First-principles data

Calculations on orthorhombic CrP2 (#36) with PBEsol, quasi-harmonic to first order, at constant pressure, with the electrons' part, if any yield an isobaric heat capacity C_p at 300 K (PBEsol) of 61.5 J/(mol K). Calculations on chalcopyrite MgGeAs2 (temperature: 300) with self-consistent phonons (a learned potential corrected by r²SCAN, on DFT's structure as the potential relaxed it when warm) yield a F_vib(300 K, SCPH, r2SCAN-corrected MLIP) of -15.7 meV atom⁻¹, a S_vib (300 K, SCPH, r2SCAN-corrected MLIP) of 128.0 J/(mol K), a SCPH stabilisation temperature with a machine-learned force field corrected to the r2SCAN level of 0.0 K and an anharmonicity measure σ^A at 300 K without zero-point motion (SCPH, r2SCAN-corrected potential) of 0.19. Calculations on cubic AlInPd2 (#225) with PBEsol, harmonic yield an edge ratio ν_high/ν_low of the lowest-frequency vibrational band gap calculated with PBEsol (1 if no gap opens) of 1.13, a ZPE (PBEsol) of 25.4 meV atom⁻¹ and a vibrational contribution to the entropy at T = 298 K from DFT-PBEsol of 159.2 J/(mol K). With PET-OMAD-S (machine-learned potential), we obtain for LiCu2Al (Fm-3m) a lowest zone-centre optic mode frequency (negative when imaginary) of 128.9 cm-1, an average linear CTE at 300 K of 19.13 ppm/°C, a Grüneisen coefficient at a temperature of 300 K of 1.755, an isobaric heat capacity at 300 K of 90.48 J/(mol K) and a S_298.15 of 113.16 J/(mol K). With a learned potential, quasi-harmonic to first order, at constant pressure, on a structure that the potential relaxed and DFT didn't, we obtain for rhombohedral Au4Ag3MgPr2 (#166) a heat capacity at constant pressure at 300 K by a learned potential of 251 J/(mol K). Calculations on rhombohedral Cs5I4Br (#166) with a learned potential, quasi-harmonic to first order, at constant pressure, on a structure that the potential relaxed and DFT didn't yield a heat capacity at constant pressure at 300 K by a learned potential of 268 J/(mol K). Calculations on CsUSbO6 (Imma) with PET-OMat, quasi-harmonic to first order, at constant pressure (on a structure that the potential relaxed and DFT didn't) yield a heat capacity at constant pressure at 300 K by a learned potential of 184.5 J/(mol K). Calculations on hexagonal WTiN2 (#187) with PET-OMAD-S (machine-learned potential) yield a S_298.15 of 60.84 J/(mol K). With PBEsol, quasi-harmonic to first order, at constant pressure, with the electrons' part, if any, we obtain for Li6AuZn (Fm-3m) an isobaric heat capacity C_p at 300 K (PBEsol) of 187.2 J/(mol K). With PET-OMAD-S (machine-learned potential), we obtain for zinc-blende BP (20 GPa) an average linear CTE at 300 K of 1.729 ppm/°C, a Grüneisen coefficient at a temperature of 300 K of 0.562, an isobaric heat capacity at 300 K of 27.58 J/(mol K) and a S_298.15 of 19.758 J/(mol K). Experiment gives BP (F-43m) at ambient pressure a standard entropy of 27 J/(mol K). Experiment gives BP (cubic, F-43m) at ambient pressure a heat capacity of 29.6 J/(mol K). Experiment gives BP (zinc blende, F-43m) at ambient pressure a linear thermal expansion coefficient of 3.2 10⁻⁶/K (300 K, single-crystal XRD plus neutron powder diffraction). With r²SCAN, harmonic, at constant volume, we obtain for rhombohedral LaNaTe2 (#166) (element: Na) a harmonic heat capacity at 298 K by r2SCAN of 97.6 J/(mol K). With PET-OMAD-S (machine-learned potential), we obtain for rhombohedral YNaS2 (#166) (0.5 GPa) a lowest zone-centre optic mode frequency (negative when imaginary) of 129.8 cm-1, an average linear CTE at 300 K of 19.00 ppm/°C, a linear thermal expansion coefficient perpendicular to the c axis at 300 K of 12.35 ppm/°C, a linear thermal expansion coefficient parallel to the c axis at 300 K of 32.30 ppm/°C, a Grüneisen coefficient at a temperature of 300 K of 1.673 and an isobaric heat capacity at 300 K of 95.44 J/(mol K). With PBEsol, quasi-harmonic to first order, at constant pressure, with the electrons' part, if any, we obtain for tetragonal Be2AuTa2 (#127) an isobaric heat capacity C_p at 300 K (PBEsol) of 104.0 J/(mol K). Calculations on CuAu-ordered Ga2AsP (#115) with PET-OMAD-S (machine-learned potential) yield an average linear CTE at 300 K of 4.955 ppm/°C, a Grüneisen coefficient at a temperature of 300 K of 0.602, an isobaric heat capacity at 300 K of 90.92 J/(mol K) and a S_298.15 of 121.60 J/(mol K). Measurements on GaP0.5As0.5 (alloy, F-43m) find a linear thermal expansion coefficient of 5.91 10⁻⁶/K (lattice constant measurements). With PBEsol, harmonic, we obtain for rhombohedral UCdO4 (#166) an edge ratio ν_high/ν_low of the lowest-frequency vibrational band gap calculated with PBEsol (1 if no gap opens) of 1, a ZPE (PBEsol) of 55.0 meV atom⁻¹, a vibrational contribution to the entropy at T = 298 K from DFT-PBEsol of 146.4 J/(mol K) and a constant-volume heat capacity at 298 K (PBEsol, harmonic approximation) of 122.4 J/(mol K). Calculations on rock-salt ZrN (#225) with DFT (PBEsol) yield an average linear CTE at 300 K of 6.212 ppm/°C, a Grüneisen coefficient at a temperature of 300 K of 1.802, an isobaric heat capacity at 300 K of 40.12 J/(mol K) and a S_298.15 of 37.94 J/(mol K). As measured, it has a linear thermal expansion coefficient of 6.97 10⁻⁶/K (cubic), a heat capacity of 40.4 J/(mol K) (298 K) and a standard entropy of 9.23 cal/(mol K) (298 K).